Computed values

With r2SCAN+U, we obtain for V4O7F5 in P1 a phonon entropy at 50 K of 16 J/(mol K), a phonon entropy at 100 K of 67 J/(mol K), a phonon entropy at 200 K of 192 J/(mol K), a phonon entropy at 298 K of 301 J/(mol K), a phonon entropy at 600 K of 534 J/(mol K) and a phonon entropy at 1000 K of 726 J/(mol K).
Calculations on LaGeBi in Cmcm, No. 63 with r2SCAN, harmonic, at constant volume yield a molar heat capacity at constant volume at 298 K (harmonic, r²SCAN) of 73.2 J/(mol K).
Calculations on amorphous Hf0.44Y0.31Al0.25Ox with r2SCAN+rVV10 (remark: a learned potential made the glass) yield a S_vib(300 K) of 2.31 k_B per atom and a zero-point vibrational energy of 70.3 meV/atom.
Calculations on Ag3Sn alloyed with Au at 5 of 18 Ag positions with r²SCAN yield an excess volume relative to the pure elements of -5.25 %, a formation energy of -0.0502 eV/atom and a ΔE vs. competing phases of 0.035 eV/atom.
Calculations on TiNb3B4 in Cm with PBEsol+DMFT yield an electronic heat capacity coefficient of 5.496 mJ/(mol K²).
Calculations on RuSc3Si3 in C2/m, No. 12 (temperature: 300) with PET-MAD, anharmonic (SCPH), at 300 K, on a structure that the potential relaxed and DFT didn't yield a mean atomic volume at 300 K by SCPH with a machine-learned force field (MLFF) of 17.56 Å3/atom and a vibrational entropy at 300 K from SCPH with a machine-learning potential of 175.7 J/(mol K).
With r²SCAN, we obtain for hexagonal-diamond Ge in P63/mmc a mean linear thermal expansivity at 300 K of 5.437 ppm/K, an average Grüneisen parameter at 300 K of 0.699, a C_p at 300 K of 23.08 J/(mol K) and a third-law entropy at 298.15 K of 31.43 J/(mol K). Experiment gives Ge (Fd-3m) a Grüneisen parameter of 0.72 (298 K) and a standard entropy of 31.1 J/(mol K) (298.15 K, evaluated compilation). Experiment gives Ge (diamond cubic, Fd-3m) a linear thermal expansion coefficient of 5.75 10⁻⁶/K (298 K). Experiment gives Ge (diamond, Fd-3m) a heat capacity of 23.4 J/(mol K) (298 K).
Calculations on CaC2O2N2 (calcium cyanate) in R3c, No. 161 with r²SCAN yield a C_V at 50 K of 16.1 J/(mol K), a C_V at 100 K of 41.3 J/(mol K), a C_V at 200 K of 73.5 J/(mol K), a C_V at 298 K of 95.2 J/(mol K), a C_V at 600 K of 135.8 J/(mol K) and a C_V at 1000 K of 156.8 J/(mol K).
With PBEsol+DMFT, we obtain for Cr3Si-type AlMo3 an electronic heat capacity coefficient of 4.452 mJ/(mol K²).
Calculations on PdAuAl in P-1 with r²SCAN yield an E_hull of 69 meV/atom, a cohesive energy per atom of 4.26 eV atom⁻¹, an electronic density of states at the Fermi level N(E_F) of 0.27 per eV per atom, a bare Sommerfeld coefficient of 1.95 mJ/(mol K²), a density of 11.81 g/cm3 and an E_form (SOC) of -0.565 eV atom⁻¹.
Calculations on Al6Ga6MgSm4 in Im-3m, No. 229 with r2SCAN, harmonic, at constant volume yield a molar heat capacity at constant volume at 298 K (harmonic, r²SCAN) of 398 J/(mol K).
Calculations on GaCuPd14 in Amm2, No. 38 with r²SCAN yield an E_hull of 31 meV/atom, a cohesive energy per atom of 4.13 eV atom⁻¹, an electronic density of states at the Fermi level N(E_F) of 1.09 per eV per atom, a bare Sommerfeld coefficient of 41.3 mJ/(mol K²) and a density of 11.46 g/cm3.
With r²SCAN, we obtain for amorphous Co–Ni–B (38 at.% Co, 33 at.% Ni and 29 at.% B) (remark: a learned potential made the glass) a S_vib(300 K) of 2.83 k_B per atom and a zero-point vibrational energy of 53.8 meV/atom.
Calculations on ordered NiGe0.125Si0.875 in P-1, No. 2 with r²SCAN yield a phonon entropy at 50 K of 1.8 J/(mol K), a phonon entropy at 100 K of 10.4 J/(mol K), a phonon entropy at 200 K of 30.8 J/(mol K), a phonon entropy at 298 K of 47.2 J/(mol K), a phonon entropy at 600 K of 79.6 J/(mol K) and a phonon entropy at 1000 K of 104.6 J/(mol K).
Calculations on Gd5Sn4 in Pnma with r²SCAN yield an E_hull of 0.0 meV/atom, a cohesive energy per atom of 4.53 eV atom⁻¹, an electronic density of states at the Fermi level N(E_F) of 0.35 per eV per atom, a bare Sommerfeld coefficient of 7.47 mJ/(mol K²), a density of 8.08 g/cm3 and an E_form (SOC) of -0.855 eV atom⁻¹.
With r²SCAN, we obtain for amorphous Zr31Cu27Mo26N16 (remark: a learned potential made the glass) a S_vib(300 K) of 3.68 k_B per atom and a zero-point vibrational energy of 39.2 meV/atom.